Calculated properties

B3GaP4 (P3m1, no. 156)
functional: DFT (PBEsol)
volume: 13.4 Å^3/atom

CsFeCr2O8 (C2/m)
functional: r2SCAN+U
volume: 17.0 Å^3/atom

Pt6WMg (Fm-3m, no. 225)
functional: DFT (r2SCAN)
volume: 15.1 Å^3/atom

Zn9Ca2Sr (R-3m, no. 166)
functional: SG4
volume: 18.5 Å^3/atom

Sn2Sr3Li2 (Immm, no. 71)
functional: DFT (r2SCAN)
volume: 35.0 Å^3/atom

AgLa2LiO2S2 (P-4m2, no. 115)
functional: SevenNet-l3i5 (machine-learned potential)
volume: 18.4 Å^3/atom

K2LiNiBr6 (R-3m)
functional: r2SCAN+U+rVV10
volume: 27.3 Å^3/atom

GeP2S6 (R3, no. 146)
functional: r2SCAN+rVV10
volume: 21.2 Å^3/atom

CaNaBr3Cl2 (Pnma, no. 62)
functional: DFT (r2SCAN)
volume: 31.4 Å^3/atom

Y8AsP3Sb4 (I4/mmm, no. 139)
functional: r2SCAN+SOC
volume: 26.7 Å^3/atom

Mn2WCrTi2 (P4mm, no. 99), (1+1) SL
functional: optB86b-vdW
volume: 13.2 Å^3/atom

Ba2GeO4 (Pnma, no. 62)
functional: rigid-ion Morse (force field)
volume: 17.5 Å^3/atom

Co2ZnNaF8 (Cmmm, no. 65)
functional: r2SCAN+U
volume: 11.8 Å^3/atom

Ni4MgH4 (I4/m, no. 87)
functional: DFT (PBEsol)
volume: 7.4 Å^3/atom

GaRhGd (P-62m, no. 189)
functional: DFT (PBEsol)
volume: 18.7 Å^3/atom

GeZnO2 (P4mm, no. 99)
functional: r2SCAN+rVV10
volume: 14.4 Å^3/atom

Sn2MnTi8 (Immm, no. 71)
functional: DFT (r2SCAN)
volume: 17.4 Å^3/atom

AlAgGe (F-43m, no. 216)
functional: DFT (PBEsol)
volume: 19.1 Å^3/atom

Ga2ZrHf (Amm2, no. 38)
functional: DFT (PBEsol)
volume: 18.4 Å^3/atom

Au2S (P4/nmm, no. 129)
functional: r2SCAN+rVV10
volume: 22.5 Å^3/atom
experimental value: Au2S (Pn-3m): volume 21.09 Å³/atom (diffraction)

perovskite KCuF3 (I4/mcm)
functional: PBE0
volume: 13.8 Å^3/atom
experimental value: volume 13.49 Å³/atom (diffraction)

Cu2Mg (P63/mmc, no. 194)
functional: DFT (PBEsol)
volume: 13.9 Å^3/atom
experimental value: Cu2Mg (Fd-3m): volume 14.42 Å³/atom (diffraction)

Ga3AgLa4 (P4/mmm, no. 123)
functional: DFT (r2SCAN)
volume: 27.2 Å^3/atom

NbLi3Se4 (Pmn21, no. 31)
functional: r2SCAN+rVV10
volume: 24.8 Å^3/atom